First-principles data

r2SCAN+D3(BJ) gives C4H12Ag2N4O8Pt [P21/c, no. 14] (P = 1 GPa) a conduction-band effective mass of 1.99 m_0. r²SCAN gives InAg16Sr2 [R3m, no. 160] a Sr 4d projected DOS at the Fermi level (states/eV per Sr atom) of 0.50, an Ag 4d projected DOS at the Fermi level (states/eV per Ag atom) of 0.046, an In 5s projected DOS at the Fermi level (states/eV per In atom) of 0.11 and an In 5p projected DOS at the Fermi level (states/eV per In atom) of 0.83. r²SCAN gives AuCo3Sc4 [P4/mmm, no. 123] a Sc local moment of -0.25 μ_B. r²SCAN predicts that Pd2Co [C2/m, no. 12] has an elastic modulus c46 of 8.4 GPa. r²SCAN predicts that Ni6ZnSb [P-6m2] has an elastic modulus c11 of 298 GPa, an elastic modulus c12 of 140 GPa, an elastic modulus c13 of 119 GPa, an elastic modulus c33 of 338 GPa and an elastic modulus c44 of 61.2 GPa. LDA gives K2S [Fm-3m] a volume of 30.9 A^3/atom. When it is measured, the volume is 33.65 Å³/atom (diffraction). r²SCAN gives Ga4Pd7La3 [C2/m, no. 12] a 4s orbital population per Ga atom (occupied states) of 1.2, a centroid of the occupied Ga 4s PDOS (EF = 0) of -6.53 eV, a 4p orbital population per Ga atom (occupied states) of 2.0 and a centroid of the occupied Ga 4p PDOS (EF = 0) of -2.72 eV. r2SCAN+rVV10 gives Ag2BaSiTe2Se2 [C2, no. 5] a nearest-neighbour Si–Se distance of 2.28 Å, a nearest-neighbour Si–Te distance of 2.51 Å, a nearest-neighbour Ag–Se distance of 2.62 Å and a nearest-neighbour Ba–Se distance of 3.43 Å. r2SCAN with HSE06 band edges gives the Ta3Al/amorphous ZrO2 interface (remark: a learned potential made the glass; doubtful) a barrier height ΦBp of 4.055 eV. LDA predicts that CdAg2SiSe4 [I-42m, no. 121] (ε_[001] = +1%, uniaxial) (remark: without LO-TO splitting) has a highest Γ-point phonon frequency of 414 cm-1. r²SCAN predicts that ZnAs2 (zinc diarsenide) [Pna21, no. 33] (remark: without LO-TO splitting) has a highest Γ-point phonon frequency of 271 cm-1. r²SCAN predicts that AlAuAg2 [P4/nmm, no. 129] has an elastic modulus c11 of 159 GPa, an elastic modulus c12 of 80.2 GPa, an elastic modulus c13 of 109 GPa, an elastic modulus c33 of 114 GPa, an elastic modulus c44 of 53.3 GPa and an elastic modulus c66 of 22.1 GPa. r2SCAN+rVV10 gives the tetragonal MoO2(100)/MgV2O6(001) interface, fit 2 a minimum atom–atom distance between film and substrate of 1.86 Å and an interface dipole (ID) of 0.953 eV. HSE06 gives AlMoB2O6 [R-3, no. 148] a volume of 8.9 A^3/atom. PBEsol gives a neutral indium antisite on the rhodium site (InRh) in InRh2Mn [P4/mmm, no. 123] (biaxial ε∥ = -1% on (001), 32 atoms/cell) a density of states within about 0.4 eV of the Fermi energy of 0.547 states/eV per atom, a degree of spin polarisation around EF of 42.50 %, a M_tot per cell of 34.52 μ_B and a largest single-site spin moment (m_max) of 3.624 μ_B. r²SCAN predicts that RhMgSi [Pnma, no. 62] has a G of 58.2 GPa, a Young's modulus of elasticity of 153 GPa, a Poisson's coefficient ν of 0.31, a calculated density of 5.62 g/cm3, a K of 136 GPa and a universal anisotropy index A^U of 0.15. r2SCAN+rVV10 predicts that a-Zr0.61Nb0.39O2.195 (remark: a learned potential made the glass) has a clamped-ion relative permittivity of 4.87 and a total static dielectric constant of 25.7. r²SCAN predicts that Mo3Mn2O8 [P63mc, no. 186] has a calculated density of 5.90 g/cm3, a ΔE vs. competing phases of -54 meV per atom and a crystal binding energy relative to isolated atoms of 5.65 eV per atom. In experiments on it, the density is 5.75 g/cm³ (pycnometry). HSE06 gives a hydrogen interstitial (H_i) in wurtz-stannite CdCu2SiSe4 a (+1/−1) defect level above the top of the valence band of 0.84 eV and a (+1/−1) defect level below the bottom of the conduction band of 0.73 eV. r²SCAN gives RbGe2N3 [Cmc21, no. 36] a nearest-neighbour Ge–N distance of 1.77 Å and a nearest-neighbour Rb–N distance of 2.81 Å. r2SCAN+SOC gives Cu2MgSiSe2S2 [C2] an equilibrium electron-hole pair density of the undoped crystal at 900 K of 2.2e+15 cm^-3. r²SCAN gives MnDyB4 [Pbam, no. 55] (remark: 4f moments left out) a d ln μ/d ln V of the magnetic moment μ of 2.51 and a K of 189 GPa. r²SCAN gives Sn5O10P2 [P-1, no. 2] (T = 300 K) a median free path ℓ of the phonons that carry heat of 9.6 nm, a v_median of heat-carrying phonons of 1.4 km/s and a median relaxation time of heat-carrying phonons of 7.4 ps. r²SCAN predicts that La2MnIr4P3 [P-4m2] has a DOS at EF of 0.47 per eV per atom.